Calculated properties

K$_{2}$Mg$_{2}$AsP (P4mm), P vacancy (VP) / r2SCAN+rVV10 with HSE06 band edges / zero phonon line (electron capture at charge +2): 1.77 eV / relaxation energy (electron capture at charge +2): 0.36 eV / mean phonon energy (electron capture at charge +2): 28 meV / lower bound on the Huang Rhys factor (electron capture at charge +2): 12.8 / classical barrier to nonradiative capture (electron capture at charge +2): 1.36 eV / emission peak if radiative (electron capture at charge +2): 1.41 eV
ErNiGe$_{2}$ (erbium nickel germanide) (Immm) / r2SCAN meta-GGA / resistivity times mean free path along worst axis: 29.4 ×10⁻¹⁶ Ω m²
NaSr3Sb2H (Immm) / r2SCAN+rVV10 / nearest neighbours (Na–H): 2.37 Å / nearest neighbours (Sr–H): 2.46 Å / nearest neighbours (Sr–Sb): 3.35 Å
Ca-Rh-Au compound Ca$_{6}$RhAu$_{5}$ (Immm) / r2SCAN meta-GGA / width of hyperbolic range: 0.00 eV / mean interband ε2 from 800 to 2500 nm: 14
Sr-Zn-Ga-Sn compound Sr$_{2}$Zn$_{3}$GaSn$_{4}$ (P$\bar{4}$m2), 119Sn Mössbauer spectroscopy / r2SCAN meta-GGA / mean isomer shift against CaSnO3 or SnO2: 2.04 mm/s
kesterite Cu$_{2}$ZnGeSe$_{4}$ / r2SCAN meta-GGA / net magnetic moment: 0.0 μB per atom
K$_{2}$Pb$_{3}$I$_{8}$ (potassium lead iodide) (C2/m) / r2SCAN+rVV10 / mean Bader charge (K): 0.84 e / mean Bader charge (Pb): 1.02 e / mean Bader charge (I): -0.59 e
Sm-Ni-In compound Sm$_{2}$Ni$_{2}$In (Cmmm) / r2SCAN meta-GGA / field gradient Vzz (Ni): 5.25 ×10²¹ V/m² / field gradient's asymmetry (Ni): 0.56 / quadrupole coupling size (Ni): 20.6 MHz / highest NQR line (Ni): 10.8 MHz / field gradient Vzz (In): -10.7 ×10²¹ V/m² / field gradient's asymmetry (In): 0.31
RaCo$_{2}$N$_{2}$ (radium cobalt nitride) (I4/mcm) / r2SCAN meta-GGA / net magnetic moment: 0.0 μB per atom
KVO$_{3}$ (potassium vanadium oxide) (Pbcm) / HSE06 hybrid DFT / calculated least direct gap: 4.65 eV / calculated band gap with spin-orbit coupling: 4.65 eV [measured: band gap 3.1 eV (powder, 295 K, diffuse reflectance)]
Ca$_{2}$Nb$_{2}$O$_{7}$ (calcium niobium oxide) (C2/m), n-type carriers / HSE06 + SOC / highest power factor over relaxation time (300 K): 14 ×10¹⁰ W/(m K² s) / highest power factor over relaxation time (600 K): 14 ×10¹⁰ W/(m K² s) / highest power factor over relaxation time (900 K): 14 ×10¹⁰ W/(m K² s)
BaSrCu$_{2}$S$_{2}$F$_{2}$ (P4mm) / r2SCAN meta-GGA / rms displacement along one axis at 298 K (Ba): 0.088 Å / rms displacement along one axis at 298 K (Sr): 0.091 Å / rms displacement along one axis at 298 K (Cu): 0.149 Å / rms displacement along one axis at 298 K (S): 0.098 Å / rms displacement along one axis at 298 K (F): 0.101 Å
LuScN$_{2}$ (lutetium scandium nitride) (R$\bar{3}$m) / DD-RSH-CAM with spin-orbit coupling / calculated band gap: 0.8 eV
(01$\bar{1}$1) BaSr$_{2}$MgSi$_{2}$O$_{8}$ surface (P$\bar{3}$m1) / r2SCAN meta-GGA / surface ionization energy: 3.9 eV
Na3Mn2PuO6 (C2/m) / r2SCAN+U / calculated band gap: 0.8 eV
3R-WSe$_{2}$ / HSE06+D3(BJ) (remark: doubtful: it includes the strain energy of another functional's geometry) / energy relative to the trigonal prismatic (2H) structure: 2.68 meV/atom
BaRu4Si4 (P42/n), 99Ru Mössbauer spectrum / r2SCAN meta-GGA / isomer shift against Ru metal (Ru): -0.45 mm/s / quadrupole coupling (Ru): 0.18 mm/s / field gradient Vzz (Ru): 2.37 ×10²¹ V/m² / field gradient's asymmetry (Ru): 0.88
CsAsSeS5 (P21/m) / r2SCAN+rVV10 / net magnetic moment: 0.0 μB per atom
Ru-Mo compound Ru$_{3}$Mo$_{4}$ (I4/mmm) / optPBE-vdW / volume: 15 Å³ per atom
Ca-Pd-Zn compound Ca$_{8}$Pd$_{2}$Zn (Cm) / r2SCAN meta-GGA / quadrupole coupling size (Zn): 3.35 MHz / highest NQR line (Zn): 0.977 MHz
Ru-Pt-Ga compound RuPtGa$_{2}$ (P4/mmm) / r2SCAN meta-GGA / permittivity at 633 nm (ε1): 7.0 / permittivity at 633 nm (ε2): 20
K2PtH4 (P42/mnm) / r2SCAN meta-GGA / elastic constant (C11): 31.3 GPa / elastic constant (C12): 12.8 GPa / elastic constant (C13): 11.4 GPa / elastic constant (C33): 27.4 GPa / elastic constant (C44): 8.0 GPa / elastic constant (C66): 10.1 GPa
YAuC2 (Amm2), on the lattice of YRhC2 / r2SCAN meta-GGA / density of states within about 0.2 eV of the Fermi level: 0.222 states/eV per atom / mean Fermi velocity: 5.534 10⁵ m/s / Drude plasma energy (mean over directions): 3.978 eV / resistivity times mean free path, ρλ (mean over directions): 19.66 10⁻¹⁶ Ω m²
La-Gd-Cd compound LaGd$_{3}$Cd$_{12}$ (P$\bar{6}$m2) / HSE06 hybrid DFT / calculated band gap: 0.0 eV
ordered Mg$_{0.125}$Cd$_{0.875}$O (P3m1), Cd vacancy (VCd), 3d position, fractional coordinates 0.5, 0.5, 0.99 / HSE06 hybrid DFT / transition level above valence band (-1/-2): 1.12 eV / transition level below conduction band (-1/-2): 0.34 eV
ordered Ba$_{1.5}$Ca$_{0.5}$Sn (Ibam), evaluated at temperature T = 300 K / r2SCAN meta-GGA / frequency below which heat is carried in 100 nm grains (50%): 33 cm-1 / frequency below which heat is carried in 100 nm grains (90%): 114 cm-1
Ba$_{3}$Sn$_{2}$O$_{7}$ (barium tin oxide) (Cmmm) / r2SCAN+rVV10 / electron mass (along a): 0.32 m_e / electron mass (along c): 0.34 m_e / electron mass (along b): 0.38 m_e
KOsOF$_{4}$ (C2/m) / r2SCAN meta-GGA / field gradient Vzz (K): -1.93 ×10²¹ V/m² / field gradient's asymmetry (K): 0.10 / quadrupole coupling size (K): 2.82 MHz / highest NQR line (K): 1.41 MHz / field gradient Vzz (O): 6.25 ×10²¹ V/m² / field gradient's asymmetry (O): 0.02
CuNiS$_{2}$ (copper nickel sulfide) (Cmc2$_{1}$) / r2SCAN meta-GGA / states at the Fermi level per eV per atom of its element (Cu 3d): 0.058 / states at the Fermi level per eV per atom of its element (Ni 3d): 0.24 / states at the Fermi level per eV per atom of its element (S 3p): 0.10
β-SiB$_{3}$(010)/tetragonal CuGaS$_{2}$(103) heterostructure, lattice match 2 / r2SCAN+rVV10 with HSE06 band edges / valence offset (film less substrate): 0.0686 eV / conduction offset (film less substrate): 0.0742 eV
Cs$_{3}$AgMn$_{2}$Br$_{9}$ (cesium silver manganese bromide) (P$\bar{3}$m1) / r2SCAN+U+rVV10 / net magnetic moment: 0.6 μB per atom
Y-Rh-Pd-Ga compound Y$_{2}$Rh$_{3}$PdGa$_{4}$ (P$\bar{4}$m2) / r2SCAN meta-GGA / elastic constant (C11): 158 GPa / elastic constant (C12): 116 GPa / elastic constant (C13): 124 GPa / elastic constant (C33): 173 GPa / elastic constant (C44): 33.1 GPa / elastic constant (C66): 38.9 GPa